Calculated properties

Q: What does DFT-r2SCAN give for a random alloy of Ti3Si0.714Ge0.286C2 [P63/mmc]?
A: The volume is 12.1 Å³/atom.

Q: What does DFT-r2SCAN give for ordered Mg0.75Zn0.25O [No. 12] ((010) plane strained biaxially by -1.6%)?
A: The volume is 9.1 Å³/atom.

Q: What does DFT-r2SCAN give for WV3 [No. 225]?
A: The volume is 14.0 Å³/atom.

Task: estimate the DFT-r2SCAN result for Zn6TiMg [No. 123].
Answer: volume 15.1 Å³/atom

When CuF2 (P21/c) is measured, the volume is 11.57 Å³/atom (diffraction).
Q: What does r2SCAN-L give for monoclinic CuF2 [No. 14]?
A: The volume is 11.7 Å³/atom.

Task: estimate the DFT-r2SCAN result for AgPdZrMg [No. 216].
Answer: volume 18.1 Å³/atom

When AlAgO2 (P63/mmc) is measured, the volume is 11.09 Å³/atom (diffraction).
Q: What does DFT-HSE06 give for AlAgO2 [No. 122]?
A: The volume is 12.7 Å³/atom.

Task: estimate the PET-OMat-S (machine-learned potential) result for CdCuCsSe2 [No. 67].
Answer: volume 31.3 Å³/atom